Computed values

Task: estimate the DFT-HSE06 result for In2LaKBr6 [R3].
Answer: computed E_gap 4.00 eV

Task: estimate the DFT-HSE06 result for Fe2CoGaC [C2/m].
Answer: computed E_gap 0.00 eV

Task: estimate the r2SCAN+rVV10 result for Cs3Li2PuCl9 [P-3m1].
Answer: computed E_gap 0.96 eV

Task: estimate the PBE0 result for NbAg2LiSe2S2 [P2].
Answer: computed E_gap 2.96 eV

Task: estimate the DFT-HSE06 result for In2AlAsSe3 [Cm].
Answer: computed E_gap 1.37 eV

Task: estimate the DFT-HSE06 result for Na3WH8 [I-42m].
Answer: computed E_gap 2.61 eV

Task: estimate the r2SCAN+U result for CsFe3Ti3F22 [P1].
Answer: computed E_gap 3.51 eV

Task: estimate the DFT-r2SCAN result for Sc3Pt4 [R-3].
Answer: computed E_gap 0.00 eV

Task: estimate the DFT-HSE06 result for Sn2TeSe2 [Immm].
Answer: computed E_gap 0.00 eV

Q: What does DFT-HSE06 give for GaBi3Te6 [Cmc2_1]?
A: The computed E_gap is 0.67 eV.

Q: What does DFT-PBEsol give for CaGe [Cmcm]?
A: The computed E_gap is 0.00 eV.

Task: estimate the DFT-HSE06 result for LiKS [P6_3/mmc].
Answer: computed E_gap 3.77 eV

Q: What does optB88-vdW give for HfSbBi [P4/nmm]?
A: The computed E_gap is 0.00 eV.

Q: What does DFT-HSE06 give for C12H21N2NaS [P-1]?
A: The computed E_gap is 4.01 eV.

Q: What does QSGW with the vertex give for wurtzite MgTe (on the r2SCAN+rVV10 structure)?
A: The computed E_gap is 4.13 eV.
In experiments on it, the band gap is 3.49 eV (β, wurtzite, direct).

Q: What does DFT-HSE06 give for Ta2Sr2O7 [Cmcm]?
A: The computed E_gap is 4.39 eV.
In the lab, it shows a band gap of 4.6 eV (powder).

Task: estimate the r2SCAN+D4 result for La5Au2Bi3Sb2 [I4/mmm].
Answer: computed E_gap 0.00 eV

Q: What does DFT-HSE06 give for Sr2OS [R-3m] (on the lattice of Ba2OS)?
A: The computed E_gap is 3.22 eV.

Task: estimate the DFT-HSE06 result for C8H12CoN2O4S [Pmc2_1].
Answer: computed E_gap 4.70 eV

Task: estimate the AM05 result for NbVO4 [P2_1/m] (+6.75% shear strain between [001] and [100]).
Answer: computed E_gap 0.00 eV

Q: What does DFT-HSE06 give for BiSI [P3m1]?
A: The computed E_gap is 2.46 eV.
Experimentally, BiSI (Pnma) has an optical gap of 1.64 eV (optical absorption).

Q: What does DFT-r2SCAN give for In2Pd6B [P4/mmm]?
A: The computed E_gap is 0.00 eV.

Q: What does PBE0 give for BeSnPbSe3 [P2_1/m]?
A: The computed E_gap is 1.61 eV.

Q: What does DFT-HSE06 give for CrAgS2 [R-3m]?
A: The computed E_gap is 1.97 eV.

Task: estimate the HSEsol result for Hg4SSe3 [R3m].
Answer: computed E_gap 0.00 eV

Task: estimate the DFT-HSE06 result for Ni2GeSe3 [Imm2].
Answer: computed E_gap 0.00 eV

Q: What does DFT-HSE06 give for Fe2Tl3Cl9 [P-3m1]?
A: The computed E_gap is 2.74 eV.

Q: What does DD-r2SCANH with spin-orbit coupling give for Zr3Lu2S9 [R-3m]?
A: The computed E_gap is 2.49 eV.

Q: What does DFT-HSE06 give for delafossite GaCuO2 [R-3m] (+1.6% uniaxial strain along [0001])?
A: The computed E_gap is 2.34 eV.
In experiments on unstrained GaCuO2 (R-3m), the band gap is 2.55 eV (powder, optical absorption).

Task: estimate the HSE06+D3 result for Cr2MgTe4 [Fd-3m].
Answer: computed E_gap 0.61 eV

Task: estimate the DFT-HSE06 result for TiTl2RbBr6 [P-1].
Answer: computed E_gap 2.37 eV

Q: What does DD-RSH-CAM give for Nb2LuYO8 [P-1] (2 + 2 superlattice)?
A: The computed E_gap is 6.38 eV.